r²SCAN run on VNi12Cu3 [#123] finished: volume = 10.7 Å^3/atom
HSE run on ScCuOSe [P4/nmm] finished: volume = 14.9 Å^3/atom
r²SCAN run on Ti3AlC4 [#221] finished: volume = 10.0 Å^3/atom
GGA-PBEsol run on Pt4Cu3Al [I4/mmm], -2% biaxial strain in the (001) plane finished: volume = 13.4 Å^3/atom
r2SCAN+SOC run on TiMo2Ru [#139] finished: volume = 15.1 Å^3/atom
r²SCAN run on KCuSe [P63/mmc] finished: volume = 24.1 Å^3/atom [experiment: volume = 24.06 Å³/atom (diffraction)]
GGA-PBEsol run on YZrCu2Sn2 [#187] finished: volume = 19.7 Å^3/atom
r²SCAN run on ErCoGe2 [Cmcm] finished: volume = 17.1 Å^3/atom
SOGGA run on La2Zn5Al3 [#115] finished: volume = 19.2 Å^3/atom
r²SCAN run on YNiCuSi2 [I-4m2] finished: volume = 15.2 Å^3/atom
TM run on ZrPt7 [#225] finished: volume = 15.6 Å^3/atom
r2SCAN+rVV10 run on GaS2 [#46] finished: volume = 22.6 Å^3/atom